First-principles data

r²SCAN predicts that tetragonal Rb2HgGeSe4 in I-4 has a volume of 32.5 Å3/atom.
PET-OMAD-S (machine-learned potential) gives GeSi3 in P3m1 (+1.2% biaxial strain in the (0001) plane) a volume of 21.0 Å3/atom.
r²SCAN gives hexagonal Nb4GaC3 in P6_3/mmc a volume of 12.9 Å3/atom.
PBEsol gives orthorhombic YNi4Al in Cmmm a volume of 13.6 Å3/atom.
HSE06 predicts that ZnIn2SnO6 in R3 has a volume of 12.0 Å3/atom.
r2SCAN+U+rVV10 gives VN2O7 in P21/c (no spin) a volume of 12.9 Å3/atom.
r²SCAN predicts that YAu6Zn6 in P6/mmm has a volume of 16.7 Å3/atom.
r²SCAN gives cubic NaAlCr4Te8 in F-43m a volume of 28.2 Å3/atom.
In the lab, AgF2 (Pbca) shows a volume of 13.80 Å³/atom (diffraction). r²SCAN gives orthorhombic AgF2 in Cmce a volume of 13.9 Å3/atom.
PET-OMat-S (machine-learned potential) predicts that Y4AsP2Se in P2/m (-0.75% biaxial strain in the (001) plane) has a volume of 23.3 Å3/atom.
Measurements on AgPd(IO3)3 (P-1) find a volume of 15.61 Å³/atom (173 K, diffraction). vdW-DF-cx gives triclinic AgPd(IO3)3 in P-1 a volume of 15.1 Å3/atom.
r2SCAN+U gives rhombohedral Ni5Ti3O12 in R3 a volume of 9.9 Å3/atom.